| Crystal | Space group | Case | Method | Remark | Result | experiment |
|---|---|---|---|---|---|---|
| Hf2TaNi | P4/mmm | - | r2SCAN | - | a 3.090 Å; unit cell dimension c 7.502 Å; density 13.83 g/cm³; average nearest-neighbor distance 2.814 Å | - |
| VCr4Al | F-43m | - | r2SCAN | - | a 6.676 Å | - |
| MgGeSe3 | R-3 | - | r2SCAN | - | a 6.567 Å; unit cell dimension c 18.10 Å; density 4.921 g/cm³; average nearest-neighbor distance 2.574 Å; mean bond length at the Ge site for 6-fold coordination 2.568 Å | - |
| Pd3Te4 | I41/amd | platinum-for-palladium substitution (4-fold site), sublattice concentration 1/12 | r2SCAN | - | a 7.946 Å; unit cell dimension c 11.26 Å; average bond length at the dopant site (4 nearest neighbors) 2.599 Å; atomic volume change ΔΩ/Ω0 -0.102 % | - |
| delafossite cuprous chromite | - | - | revTPSS | - | a 2.928 Å; unit cell dimension c 17.342 Å | a = 2.973, c = 17.086 Å (delafossite 3R, ceramic, 300 K, hexagonal setting, powder XRD) |
| tantalum dioxyfluoride | Imma | hafnium-for-tantalum substitution, sublattice concentration 1/8 | r2SCAN | - | a 5.642 Å; b-axis length 7.721 Å; unit cell dimension c 5.654 Å; average bond length at the dopant site (6 nearest neighbors) 2.034 Å; atomic volume change ΔΩ/Ω0 1.495 % | - |
| ZrTiNi2Ge2 | R3m | - | r2SCAN | - | a 4.055 Å; unit cell dimension c 19.95 Å; density 7.043 g/cm³; average nearest-neighbor distance 2.431 Å; smallest interatomic separation 2.389 Å | - |
| Hg2Zn2S3Te | Pm | Br substituting for S (site 3 of 6), 1 in 12 | r2SCAN | - | a 7.212 Å; b-axis length 4.112 Å; unit cell dimension c 13.75 Å; average bond length at the dopant site (4 nearest neighbors) 2.961 Å; atomic volume change ΔΩ/Ω0 2.739 % | - |
| Ba2Ca7 | P-31m | hafnium-for-calcium substitution (next to 6 Ba and 6 Ca), dopant: Hf, 4.76% | r2SCAN | - | a 6.943 Å; unit cell dimension c 9.835 Å; average bond length at the dopant site (12 nearest neighbors) 3.887 Å; atomic volume change ΔΩ/Ω0 -3.933 % | - |
| A15 triniobium aluminide | Pm-3n | - | optB88-vdW | - | a 5.189 Å | a = 5.19 Å (powder) |
| Mn5Ni | Amm2 | uniaxial strain ∥ [010]: +3% | r2SCAN | - | a 3.916 Å; b-axis length 2.523 Å; unit cell dimension c 12.73 Å; density 8.807 g/cm³; average nearest-neighbor distance 2.414 Å; minimum first-shell coordination distance d_min of Mn 2.402 Å | - |
| Fe5Co3NiPd | Cm | uniaxial strain ∥ [010]: +1.5% | PBEsol | - | a 11.66 Å; b-axis length 4.101 Å; unit cell dimension c 4.954 Å; density 8.949 g/cm³; average nearest-neighbor distance 2.389 Å; minimum first-shell coordination distance d_min of Pd 2.470 Å | - |
| ZrTa2C3 | I4/mmm | - | r2SCAN | - | a 3.214 Å; unit cell dimension c 13.60 Å; density 11.56 g/cm³; average nearest-neighbor distance 2.238 Å; minimum first-shell coordination distance d_min of Ta 2.222 Å; distance from tantalum to the furthest atom in its first coordination sphere 2.273 Å | - |
| tantalum diselenide | R-3m | - | r2SCAN+D3(BJ) | - | a 3.481 Å; unit cell dimension c 38.11 Å; density 8.441 g/cm³; average nearest-neighbor distance 2.590 Å; mean bond length at the Ta site for 6-fold coordination 2.590 Å | TaSe2 (α): density 8.6 g/cm³ |
| Pt5PbGe | P4/mmm | - | PBEsol | - | a 4.020 Å; unit cell dimension c 7.198 Å; density 17.92 g/cm³; average nearest-neighbor distance 2.600 Å | - |
| LaTaN2O | Fmmm | (001)-plane biaxial strain: +0.75% | HSE06 | - | a 7.946 Å; b-axis length 8.062 Å; unit cell dimension c 8.208 Å; density 9.193 g/cm³; average nearest-neighbor distance 2.147 Å; minimum first-shell coordination distance d_min of Ta 2.044 Å | - |
| Sc3AsSeS | Imm2 | (001)-plane biaxial strain: -0.5% | r2SCAN | - | a 3.787 Å; b-axis length 5.354 Å; unit cell dimension c 11.49 Å; density 4.575 g/cm³; average nearest-neighbor distance 2.640 Å; minimum first-shell coordination distance d_min of Sc 2.609 Å | - |
| tetragonal neodymium vanadate | - | - | vdW-DF3-opt2 | - | a 7.354 Å; unit cell dimension c 6.436 Å | a = 7.331, c = 6.436 Å (zircon, powder XRD Rietveld) |
| Al2GeSe | I-42d | +1% biaxial strain in the (001) plane | r2SCAN | - | a 5.781 Å; unit cell dimension c 11.47 Å; density 3.562 g/cm³; average nearest-neighbor distance 2.467 Å; minimum first-shell coordination distance d_min of Se 2.560 Å; distance from selenium to the furthest atom in its first coordination sphere 2.560 Å | - |
| Zr4N4BrClI2 | Fmm2 | - | HSE06+D3 | - | a 7.282 Å; b-axis length 8.187 Å; unit cell dimension c 18.45 Å; density 4.772 g/cm³; average nearest-neighbor distance 2.364 Å | - |
| TeSe2 | C2 | at 2 GPa | r2SCAN+D3(BJ) | doubtful: two programs disagree under rev-vdW-DF2 | a 7.234 Å | - |
| In4N2PAs | Pmm2 | - | r2SCAN | - | a 3.889 Å; b-axis length 7.792 Å; unit cell dimension c 5.479 Å | - |
| stannite Cu2HgSnSe4 | I-42m | silicon-for-copper substitution, sublattice concentration 1/8 | r2SCAN | - | a 5.878 Å; unit cell dimension c 11.84 Å; average bond length at the dopant site (4 nearest neighbors) 2.328 Å; atomic volume change ΔΩ/Ω0 3.594 % | - |
| Sr2Pd4As3Pb | P-4m2 | -2.25% biaxial strain in the (110) plane | r2SCAN | - | a 4.479 Å; unit cell dimension c 10.41 Å; density 8.226 g/cm³; average nearest-neighbor distance 2.691 Å; minimum first-shell coordination distance d_min of Pd 2.436 Å; distance from palladium to the furthest atom in its first coordination sphere 2.705 Å | - |
| Th3P4-type La3S4 | - | bromine-for-sulfur substitution, sublattice concentration 1/16 | r2SCAN | - | a 8.794 Å; average bond length at the dopant site (9 nearest neighbors) 3.248 Å; atomic volume change ΔΩ/Ω0 1.211 % | - |
| Sc4CSeS2 | P-1 | (001)-plane biaxial strain: +2.4% | r2SCAN | - | a 7.352 Å; b-axis length 7.440 Å; unit cell dimension c 7.313 Å; density 3.930 g/cm³; average nearest-neighbor distance 2.472 Å; minimum first-shell coordination distance d_min of C 2.314 Å | - |
| Al4CN2O | I-42m | at 3 GPa | r2SCAN | - | a 4.364 Å; unit cell dimension c 8.913 Å; density 3.208 g/cm³; average nearest-neighbor distance 1.896 Å; minimum first-shell coordination distance d_min of O 1.944 Å; distance from oxygen to the furthest atom in its first coordination sphere 1.944 Å | - |
| HfPd2Ag | P4/mmm | zirconium-for-hafnium substitution, sublattice concentration 1/8 | r2SCAN | - | a 3.415 Å; unit cell dimension c 5.795 Å; average bond length at the dopant site (10 nearest neighbors) 2.837 Å; atomic volume change ΔΩ/Ω0 0.218 % | - |
| Cu2SnCl6 | R3 | - | HSE06+D3 | - | a 6.413 Å; unit cell dimension c 18.36 Å; density 3.494 g/cm³; average nearest-neighbor distance 2.275 Å; mean interlayer distance 6.119 Å | - |
| K2Ba2BiSb | P-4m2 | - | r2SCAN | - | a 5.875 Å; unit cell dimension c 16.62 Å; density 3.958 g/cm³; average nearest-neighbor distance 3.592 Å; minimum first-shell coordination distance d_min of Sb 3.581 Å; distance from antimony to the furthest atom in its first coordination sphere 3.589 Å | - |
| SrSn3Ti4O12 | Amm2 | - | r2SCAN | - | a 7.630 Å; b-axis length 7.592 Å; unit cell dimension c 9.210 Å; density 5.149 g/cm³; average nearest-neighbor distance 1.960 Å; minimum first-shell coordination distance d_min of Sn 2.266 Å | - |
| MgVI4 | R-3m | - | r2SCAN+D3(BJ) | - | a 4.116 Å; unit cell dimension c 40.94 Å | - |